DFT results

With DFT (r2SCAN), we obtain for MnGe in P213 a logarithmic volume derivative of the magnetic moment of 1.28 and a bulk modulus −V(∂P/∂V) of 76.7 GPa. In the lab, it shows a bulk modulus of 106 GPa (cubic B20, powder, neutron diffraction under pressure).
With DFT (r2SCAN), we obtain for NiRu2Pt8 in C2/m a logarithmic volume derivative of the magnetic moment of 4.63 and a bulk modulus −V(∂P/∂V) of 260 GPa.